Calculations on orthorhombic O₃SrZr in No. 62 with DFT (r2SCAN) yield a bulk modulus B of 160 GPa. As measured, it has a bulk modulus of 157 GPa (powder, quoted from McKnight et al. and Knight and Bull).
With Stillinger-Weber (force field), we obtain for ordered ZnSe₀.₅Te₀.₅ in No. 156 a bulk modulus B of 72 GPa.